Computed values

Calculations on Rb$_3$Cl$_2$F$_5$ (space group P-3m1) with DFT (r2SCAN) yield a volumetric mass density of 2.82 g cm⁻³ and an E$_{coh}$ of 2.93 eV per atom. With GW (G0W0@r²SCAN), we obtain for α-VNaO$_3$ (space group C2/c) a computed band gap of 5.8 eV. Experimentally, it has a band gap of 3.1 eV (powder, 295 K, diffuse reflectance). Calculations on hexagonal NbSi$_2$ with DFT-PBEsol yield an elastic modulus C$_{33}$ of 469.4 GPa, an elastic modulus C$_{44}$ of 138.8 GPa, a Poisson's ratio ν$_H$ in the Hill approximation of 0.185, a polycrystalline longitudinal sound velocity of 8.217 km/s, a transverse sound velocity v$_t$ of the polycrystalline aggregate of 5.108 km/s and a Debye temperature from elastic wave velocities of 689.4 K. When it is measured, the C33 is 468 GPa (single crystal, resonant ultrasound spectroscopy), the C44 is 145.3 GPa (single crystal, resonant ultrasound spectroscopy), the Poisson's ratio is 0.18 (295 K, resonant ultrasound) and the Debye temperature is 608 K (calorimetric, low-temperature specific heat). With DFT-PBEsol, we obtain for rock-salt BaS (space group Fm-3m) (-0.75% biaxial strain in the (111) plane) (remark: without LO-TO splitting) a highest phonon wavenumber at q = 0 (without LO–TO splitting) of 151 1/cm. Experimentally, unstrained BaS (Fm-3m) has a highest zone-centre phonon of 150 cm⁻¹ (infrared reflection TO mode). Calculations on TiSe (space group P-6m2) with DFT (r2SCAN) yield a volume per atom of 17 Å³ per atom. When TiSe (P63/mmc) is measured, the volume is 17.06 Å³/atom (diffraction). Calculations on NiLaAsH (space group P4/nmm) with DFT (r2SCAN) yield a resistivity ρ at 300 K of 117 micro-ohm cm. Calculations on Be$_2$Li$_3$Si$_2$ (space group R-3m) with DFT (r2SCAN) yield a total magnetic moment per atom of 0.0 μ_B/atom. Calculations on β-PbF$_2$ with DFT (r2SCAN) (remark: without LO-TO splitting) yield a highest phonon wavenumber at q = 0 (without LO–TO splitting) of 250 1/cm. Experimentally, it has a highest zone-centre phonon of 257 cm⁻¹ (300 K, Raman scattering). With hybrid DFT (HSE06), we obtain for SnCsI$_3$ (space group R-3) a ΔE$_f$ of -1.0 eV per atom. With r²SCAN+rVV10, we obtain for TaAgCl$_7$ (space group C2/m) (remark: the magnetic order is undecided) a site magnetic moment (max.) of 0.38 μB, a μ_0M_s of 0.05 T and a magnetic energy difference ΔE = E$_{other}$ − E$_{FM}$ (lowest-energy other order) of 0.0 meV per magnetic atom. Calculations on ZnSiN$_2$ (space group R-3m) (-1.6% biaxial strain parallel to (0001)) with PET-OMAD-S (machine-learned potential) yield a volume per atom of 8 Å³ per atom. Calculations on LiBeSb (space group P4/nmm) with DFT-PBEsol (remark: without LO-TO splitting) yield a highest phonon wavenumber at q = 0 (without LO–TO splitting) of 491 1/cm. Calculations on NaCaAlF6 (space group P321) with PBE0 yield a computed smallest valence-to-conduction band separation at the same k-point of 10.27 eV, a volumetric mass density of 2.87 g cm⁻³ and a signed distance to the hull of all other phases (positive above) of -10 meV per atom. Calculations on antiperovskite Ca$_3$NSb (+1.6% [001] uniaxial strain, lateral dimensions fixed) with hybrid DFT (HSE06) yield a computed band gap of 1.1 eV. With GW (G0W0@PBE), we obtain for perovskite MgKF$_3$ (external pressure of 3 GPa) a computed band gap of 11.7 eV. Calculations on Bi$_2$Sn$_7$Pt$_3$ (space group P3m1) with DFT (r2SCAN) yield a total magnetic moment per atom of 0.0 μ_B/atom. Calculations on RhNaTl$_2$F$_6$ (space group Fm-3m) with LDA (VWN) yield a m$_e$* of 0.87 m_0. Calculations on RaN$_6$ (space group C2/c) (compare: mixture) with DFT-PBEsol yield a V$_0$ (PBEsol) of 18.61 Å³ per atom and a formation energy calculated with the PBEsol functional of -0.200 eV per atom. Calculations on BaZnBO$_3$F (space group P-6) with hybrid DFT (HSE06) yield a computed smallest valence-to-conduction band separation at the same k-point of 6.09 eV, a volumetric mass density of 4.86 g cm⁻³ and a signed distance to the hull of all other phases (positive above) of 15 meV per atom. With DFT (r2SCAN), we obtain for inverse Heusler RuFe$_2$Si a volumetric mass density of 8.36 g cm⁻³, an E$_{coh}$ of 5.39 eV per atom and a DOS(E$_F$) of 0.47 per eV per atom. With DFT-PBEsol, we obtain for CdF$_2$ (space group P4$_2$/mnm) an incompressibility of 85 GPa. Experimentally, CdF2 (fluorite, Fm-3m) has a bulk modulus of 105.4 GPa (295 K, adiabatic, ultrasonic pulse). With DFT (LDA), we obtain for Se substituting for N (site 6 of 6) in Al$_3$GaIn$_2$N$_6$ (space group P3m1) (4.17% Se substitution) a computed largest gap near E$_F$ of 1.056 eV and a computed E$_{gap}$ (HOMO-LUMO) of 0.000 eV. With PET-MAD-S 1.6 (machine-learned potential), we obtain for Ti2CuAl (space group I4/mmm) an elastic modulus C$_{44}$ of 100.8 GPa, a Poisson's ratio ν$_H$ in the Hill approximation of 0.299, a polycrystalline longitudinal sound velocity of 6.084 km/s, a transverse sound velocity v$_t$ of the polycrystalline aggregate of 3.258 km/s and a Debye temperature from elastic wave velocities of 440.7 K. With DFT (r2SCAN), we obtain for IrRhMnGe (space group P4/nmm) (remark: the magnetic order is undecided) a total magnetic moment per atom of 1.3 μ_B/atom.